Simulation summary

Q: What does r²SCAN give for the (110) surface of La3NbO7 [Pnma] (ending in half a plane of O over O, O, 2 O, 2 O, 2 La, La2Nb2, 2 La, 2 O, 2 O, O, O, 2 O and O)?
A: The surface energy σ is 0.84 J m-2.

Task: estimate the rMGGAC result for AlC4Cs2GaO12 [P-1].
Answer: 50th-percentile optical transition energy 14.03 eV

Task: estimate the rev-vdW-DF2 result for Bi2Se3 [C2/c].
Answer: interlayer sliding barrier 0.70 meV/Å^2 and interlayer slip barrier (harder-to-shear interface if there are two) 0.70 meV/Å^2

Task: estimate the r2SCAN+rVV10 result for Cl6CuNp [C2/m].
Answer: average electron effective mass 13.00 m0

Q: What does LDA give for Ga2MgTi [P4/mmm]?
A: The lowest q = 0 optical phonon frequency ν_opt (minus sign if imaginary) is 149.3 cm-1.

Q: What does r2SCAN+rVV10 with HSE06 band edges give for a selenium-on-indium antisite defect in In2Mg2Se5 [P-3m1]?
A: The acceptor ionization energy (−1/0) is 0.89 eV and the (−1/0) CTL below the CBM is 0.55 eV.

Task: estimate the r²SCAN result for NbV3Ga2C2 [P3m1].
Answer: mean Nb Bader volume 13.3 Å^3, mean V Bader volume 9.5 Å^3, mean Ga Bader volume 18.3 Å^3 and mean C Bader volume 10.7 Å^3

As measured, CoO2 (Cm) has a volume of 10.12 Å³/atom (diffraction).
Q: What does r2SCAN+U+rVV10 give for CdI2-type CoO2?
A: The average volume per atom is 9.8 Å³/atom.

Q: What does r2SCAN+rVV10 give for a-Si–Al–P–O (13.3 at.% Si, 10 at.% Al, 10 at.% P and 66.7 at.% O) (remark: a learned potential made the glass; this method failed its lab check; its conductivities tend to be low)?
A: The Allen-Feldman thermal conductivity at 600 K is 1.08 W/m-K.

Q: What does GGA-PBEsol give for Al2Y [P6/mmm] (-2% biaxial strain in the (0001) plane)?
A: The lowest q = 0 optical phonon frequency ν_opt (minus sign if imaginary) is 146.9 cm-1.

Task: estimate the HSE result for N on O's site next to a vacancy of O in InGaZnO4 [P2/m] (an ordered alloy) (remark: shallow levels aren't counted).
Answer: lowest stable net charge -1 e

Task: estimate the r2SCAN+rVV10 with HSE06 band edges result for a tetragonal CuAlSe2(110)/cubic Si(110) junction (remark: not checked against measurements).
Answer: VBO (film relative to the substrate) -0.78 eV